First-principles data

* TbRh₂Si₂ in #139: r²SCAN mean atomic volume 16.3 A^3/atom; vs observed: volume 16.22 Å³/atom (diffraction)
* Cu<sub>3</sub>AgGa<sub>5</sub> in I-4m2: PET-OMAD-S (machine-learned potential) mean atomic volume 16.0 A^3/atom
* Hf4BiSbP2 in P-6m2: r²SCAN mean atomic volume 20.9 A^3/atom
* V<sub>2</sub>Ni<sub>3</sub>Pd in Pmm2: HSE06 mean atomic volume 11.8 A^3/atom
* Ag<sub>3</sub>AuIn<sub>8</sub> in Ibam: SevenNet-l3i5 (machine-learned potential) mean atomic volume 23.5 A^3/atom
* RbCuC<sub>2</sub> in P4<sub>2</sub>/mmc: rSCAN mean atomic volume 24.9 A^3/atom; vs observed: volume 25.13 Å³/atom (diffraction)
* Cs2PbClI2Br3 in Fmm2: HSE06 mean atomic volume 41.8 A^3/atom
* Ta<sub>4</sub>SeS<sub>11</sub> in Pm, +1% (010) biaxial strain: rev-vdW-DF2 mean atomic volume 19.2 A^3/atom
* Cu<sub>2</sub>ZnInS<sub>4</sub> in I-42m: r²SCAN mean atomic volume 19.8 A^3/atom
* C<sub>7</sub>H<sub>5</sub>NS<sub>5</sub> in P-1, ε_[100] = -1.5%, uniaxial: rVV10 mean atomic volume 13.6 A^3/atom
* WV<sub>2</sub>Re<sub>2</sub>Al in Pm, 2:2 superlattice: GGA-PBEsol mean atomic volume 14.6 A^3/atom
* FeSi<sub>2</sub> in P4<sub>2</sub>/mnm: SevenNet-0 (machine-learned potential) mean atomic volume 15.3 A^3/atom; vs observed: FeSi2 (P4/mmm): volume 12.88 Å³/atom (diffraction)
* Mg3Sb2 in P-3m1: revPBE mean atomic volume 27.2 A^3/atom; vs observed: volume 26.18 Å³/atom (diffraction)
* rhombohedral BiAlO3 in R3c: PET-OMAD-S (machine-learned potential) mean atomic volume 11.0 A^3/atom
* HfFeGaH in P4/nmm: GGA-PBEsol mean atomic volume 11.8 A^3/atom
* MnBiSbO<sub>6</sub> in P312: r²SCAN mean atomic volume 12.7 A^3/atom